{"formula": "Si1 Te1 Th1(001) slab", "sg": "I4/mmm", "xc": "r²SCAN+rVV10", "work function [eV]": 5.1}
{"formula": "intermetallic Zr2Cd(110) slab", "sg": "I4/mmm", "xc": "DFT (r2SCAN)", "work function [eV]": 3.6}
{"formula": "platinum nickel silicide PtNiSi2", "sg": "Pmn21", "case": "(100)-oriented surface, thickness t = 3.5 Å", "xc": "DFT (PBEsol)", "work function [eV]": 4.7}
{"formula": "AgBiS", "sg": "Pnma", "case": "(010) surface, 8.8 Å film", "xc": "DFT (PBEsol)", "work function [eV]": 4.5}
{"formula": "hafnium titanium nitride HfTiN2", "sg": "P4/mmm", "case": "(110)-oriented surface, thickness t = 6.5 Å", "xc": "DFT (r2SCAN)", "work function [eV]": 2.2}
{"formula": "cesium nickel arsenide CsNiAs", "sg": "Pnma", "case": "(103)-oriented surface", "xc": "DFT (r2SCAN)", "work function [eV]": 2.8}
{"formula": "CrIr", "sg": "Pmma", "case": "(001) surface, no spin", "xc": "DFT (r2SCAN)", "work function [eV]": 5.0}
{"formula": "rhombohedral graphite (C)", "sg": "R-3m", "case": "sheet, 2 layers", "experimental value": "C (graphene monolayer, P63/mmc): work function = 4.4 eV (monolayer, UPS)", "xc": "hybrid DFT (HSE06)", "remark": "doubtful", "work function [eV]": 4.3}
{"formula": "nickel trialuminide(010) slab", "sg": "P21/m", "case": "thickness t = 7.2 Å", "xc": "DFT (PBE)", "work function [eV]": 4.0}
{"formula": "zirconium vanadium arsenide Zr2VAs2", "sg": "P4/nmm", "case": "(001)-oriented surface", "xc": "r²SCAN+rVV10", "work function [eV]": 4.6}
{"formula": "tantalum(IV) sulfide", "case": "2D form", "xc": "DFT (r2SCAN)", "work function [eV]": 5.2}
{"formula": "TiAl3-type VPt3(112) slab", "xc": "DFT (r2SCAN)", "work function [eV]": 5.2}
{"formula": "hcp Cu", "sg": "P63/mmc", "case": "(0001) surface, 8.3 Å film", "experimental value": "Cu (phase not stated): work function = 4.59 eV (one particular crystal face)", "xc": "DFT (PBEsol)", "work function [eV]": 5.0}
{"formula": "alpha-zirconium(11-20) slab", "case": "thickness t = 4.8 Å", "experimental value": "Zr (P63/mmc): work function = 4.1 eV (thermionic emission)", "xc": "DFT (PBE)", "work function [eV]": 3.2}
{"formula": "barium nickel sulfide BaNiS2", "sg": "P4/nmm", "case": "(001)-oriented surface, ISPIN = 1", "xc": "DFT (PBE)", "work function [eV]": 4.0}
{"formula": "NiS2", "sg": "Fd-3m", "case": "(110) surface, no spin", "xc": "r²SCAN+rVV10", "work function [eV]": 5.0}
{"formula": "LiHg3", "case": "(0001) film, about 7 Å thick, with Zn for the outermost Hg", "xc": "DFT (r2SCAN)", "work function [eV]": 3.8}
{"formula": "tetragonal tin monophosphide(110) slab", "case": "thickness t = 10.8 Å", "xc": "DFT (PBEsol)", "work function [eV]": 4.3}
{"formula": "Ac1 B2 C2 Th1(100) slab", "sg": "C2/m", "xc": "DFT (r2SCAN)", "work function [eV]": 2.8}
{"formula": "rhodium telluride Rh3Te4", "sg": "C2/m", "case": "(001)-oriented surface, thickness t = 11.8 Å", "xc": "AM05", "work function [eV]": 4.6}
{"formula": "intermetallic SrRh2(111) slab", "sg": "Fd-3m", "xc": "DFT (PBE)", "work function [eV]": 2.4}
{"formula": "TiCrC2", "sg": "R-3m", "case": "(11-20) surface, 7.3 Å film", "xc": "DFT (LDA)", "remark": "doubtful", "work function [eV]": 4.5}
{"formula": "pyrite-type palladium diarsenide(100) slab", "xc": "DFT (r2SCAN)", "work function [eV]": 5.1}
{"formula": "LaRh2Si2", "sg": "I4/mmm", "case": "(112) surface", "xc": "r²SCAN+rVV10", "work function [eV]": 3.9}
{"formula": "lanthanum osmium rhodium boride LaOs2RhB2", "sg": "Cmmm", "case": "(010)-oriented surface", "xc": "DFT (r2SCAN)", "work function [eV]": 2.5}
{"formula": "intermetallic HfSn2", "case": "film with its surfaces parallel to the (0001) planes, thickness ≈ 13 Å, In substituted for the outermost Sn", "xc": "DFT (PBEsol)", "work function [eV]": 3.9}
{"formula": "CoTe2", "sg": "P-3m1", "case": "sheet, 1 layer", "xc": "DFT (PBE)", "work function [eV]": 4.9}
{"formula": "C2 Ge1 Si3(100) slab", "sg": "I-4m2", "case": "thickness t = 8.2 Å", "xc": "DFT (PBE)", "work function [eV]": 4.5}
{"formula": "sudovikovite (platinum diselenide)", "case": "2D form, N = 3 layers", "xc": "rev-vdW-DF2", "work function [eV]": 5.0}
{"formula": "MgOs", "sg": "P4/nmm", "case": "(001) surface", "xc": "DFT (PBE)", "work function [eV]": 3.5}
{"formula": "hexagonal tungsten(VI) oxide(11-20) slab", "sg": "P6/mmm", "case": "thickness t = 4.9 Å", "experimental value": "WO3 (P21/c): work function = 6.8 eV (photoemission spectroscopy)", "xc": "DFT (PBE)", "work function [eV]": 5.7}
{"formula": "intermetallic BaSc2Ga2(001) slab", "sg": "I4/mmm", "xc": "DFT (PBE)", "work function [eV]": 2.0}